DFT results

We ran r²SCAN on Ba3AlO4F (Pnma, #62) and found that its bulk modulus is 81 GPa.
When Sc3V7C8 (I4/m, #87) is calculated with PBEsol, the bulk modulus is 217 GPa.
When Bi4FeAl3O12 (R3c, #161) is calculated with r2SCAN+U, the bulk modulus is 125 GPa.
We ran r²SCAN on Y3Mg3Pd2Zn (P-62m, #189) and found that its bulk modulus is 69 GPa.
When Sr2Au6GaSi (R-3m, #166) is calculated with r²SCAN, the bulk modulus is 83 GPa.
When LaScCu2Ga2 (P-3m1, #164) is calculated with r²SCAN, the bulk modulus is 88 GPa.
When La3PdPt2In3 (P-62m, #189) is calculated with r²SCAN, the bulk modulus is 89 GPa.
We ran B3LYP on HfGeO4 (I41/a) and found that its bulk modulus is 223 GPa. In experiments on it, the bulk modulus is 242 GPa (high-pressure angle-dispersive powder X-ray diffraction).